First-principles data

Compound  Symmetry  Case  Functional  Result  experiment
FeSmSb2  P4/nmm, No. 129  -  PBE  average volume per atom 23.5 Å^3/atom  -
beta-NaFeO2-type CdGeN2  -  -  r2SCAN+D4  total magnetic moment per atom 0.00 Bohr magnetons per atom  -
WTiLi2O6  R3, No. 146  -  PBEsol  total (electronic + ionic) dielectric constant 42.1  -
Na2ZnN12  I-42m, No. 121  -  r2SCAN  computed bandgap energy 4.23 eV  -
cubic ZnS  -  (001)-plane biaxial strain: +1.5%  HSE06  computed bandgap energy 3.36 eV  unstrained ZnS (β, F-43m): band gap 3.54 eV (300 K)
CoVO5As  C2/c, No. 15  -  HSE06  maximum on-site magnetic moment 2.65 Bohr magnetons; spontaneous magnetization 0.62 T; energy change from FM to the most stable non-FM ordering 4 meV per magnetic atom  -
WMo3  P4/mmm  -  PET-OMat-S (machine-learned potential)  average volume per atom 15.9 Å^3/atom  -
Y2CaTe3  C2/m, No. 12  -  r2SCAN+rVV10  total magnetic moment per atom 0.00 Bohr magnetons per atom  -
AlGa7Be3I16  P1, No. 1  -  r2SCAN  total magnetic moment per atom 0.00 Bohr magnetons per atom  -
ferroelectric TaLiO3(11-20)  R3c, No. 161  7.7 Å thin film  PBEsol  average nearest-neighbour interatomic distance 1.904 angstrom; film thickness (nucleus to nucleus) 7.613 angstrom; min. internuclear distance 1.794 angstrom  -
TiZrRa2O6  Pmm2, No. 25  -  r2SCANh  average volume per atom 14.4 Å^3/atom  -
alpha-GeTe  R3m, No. 160  (0001)-plane biaxial strain: -3%  r2SCAN  wavenumber of the lowest-lying optical phonon at the Brillouin zone centre (negative if imaginary) 131.7 cm-1  -
ZnCdS2  P-4m2, No. 115  (001)-plane biaxial strain: +2.4%  PBEsol  lattice strain perpendicular to the (001) planes -3.256 %  -
Li2AgI3  P-3m1  -  DD-RSH-CAM with spin-orbit coupling  computed bandgap energy 4.28 eV  -
Cs2KBi  P63/mmc  temperature: 600  PET-OMat, anharmonic (SCPH), on a structure that the potential relaxed and DFT didn't  minimum static SCPH frequency in the supercell at 600 K with a machine-learning interatomic potential 12 cm-1; static ω of the softest cell-doubling phonon (T = 600 K, SCPH, ML potential) 12 cm-1; static frequency of the lowest Γ-point optical phonon at 600 K from SCPH with a machine-learned potential 22 cm-1; anharmonicity score σ^A with quantum zero-point fluctuations at 600 K from SCPH using an MLIP 0.50; V(600 K) from SCPH with an ML potential 60.13 Å^3/atom; vibrational free energy F_vib at T = 600 K (SCPH, ML potential) -342.4 meV/atom  -
Cs2KMnF6  I4/mmm  -  r2SCAN+rVV10  density 4.37 g/cc; energy relative to the most stable decomposition products -38 meV/atom; cohesive energy 4.22 eV atom⁻¹  density 4.24 g/cm³ (powder, pycnometry)
Zn2Na2Si2O7  C2, No. 5  -  r2SCAN  density 3.46 g/cc; energy relative to the most stable decomposition products 33 meV/atom; cohesive energy 5.02 eV atom⁻¹  -
RhHg2TlF6  P-1, No. 2  -  r2SCAN  average volume per atom 16.7 Å^3/atom  -
AuK5Sb2  Pmmn, No. 59  -  r2SCAN+rVV10  total magnetic moment per atom 0.00 Bohr magnetons per atom  -
BeNiSi  F-43m, No. 216  -  phonons alone in PBEsol, at 300 K  electron MFP at 300 K 4.5 nm  -
TcAlI3Cl4  P6_3mc, No. 186  -  r2SCAN+rVV10  total magnetic moment per atom 0.00 Bohr magnetons per atom  -
TaTiCN  P4/mmm, No. 123  -  r2SCAN  wavenumber of the lowest-lying optical phonon at the Brillouin zone centre (negative if imaginary) 215.4 cm-1  -
ZrNiGe  F-43m  on the lattice of TiNiGe  WC  largest on-site spin moment 0.000 Bohr magnetons  -
Hf2ZrCN2  P3m1  -  r2SCAN  density of states within about 0.2 eV of the Fermi energy 0.259 states/eV per atom; direction-averaged Drude plasma frequency 6.608 eV; Drude ħω_p (ab-plane component) 6.898 eV; intraband plasma energy for polarisation parallel to the c axis 5.986 eV; bulk resistivity × MFP, directional mean 10.09 10⁻¹⁶ Ω m²; in-plane ρλ product 9.296 10⁻¹⁶ Ω m²  -
SnBeAc2O6  R-3, No. 148  -  r2SCAN, averaged at 300 K  mean hole effective mass mh* 1.49 mₑ  -
NaSbS2  Pc, No. 7  -  mBJ  computed TB-mBJ direct–fundamental bandgap difference ΔEg 0.03 eV  -
CdTl3Cl5  I4/mcm, No. 140  -  PBE  average volume per atom 31.5 Å^3/atom  -
Ag3SBr  Pm-3m, No. 221  -  HSE06  computed bandgap energy 2.05 eV  Ag3SBr (cubic anti-perovskite, Pm-3m): band gap 0.97 eV (film, photothermal deflection spectroscopy)
Cr2SrO4  P2_1/m, No. 11  -  r2SCAN+rVV10  maximum on-site magnetic moment 2.37 Bohr magnetons; spontaneous magnetization 0.00 T; energy change from FM to the most stable non-FM ordering -50 meV per magnetic atom  -
GaBAs2  P-4m2, No. 115  -  PBE  average volume per atom 18.9 Å^3/atom  -
MoTiTa  P3m1, No. 156  cell parameters taken from TaWMo  optB88-vdW  density of states within about 0.2 eV of the Fermi energy 1.187 states/eV per atom  -
AlInO2  Pbca, No. 61  -  r2SCAN  computed Kane parameter Ep for the transition across the lowest direct bandgap 5.12 eV  -